an estimate of Ce³⁺'s light (PBEsol ΔSCF and a learned potential's force constants, scaled to measurement) predicts that cubic Ca3Al2Si3O12 (space group Ia-3d) has an est. Ce(III) 5d-to-4f transition energy in emission of 2.45 eV.

an estimate of Ce³⁺'s light (r2SCAN+U ΔSCF and a learned potential's force constants, scaled to measurement) predicts that rhombohedral strontium orthoborate (space group R-3c) has an est. Ce(III) 5d-to-4f transition energy in emission of 3.09 eV.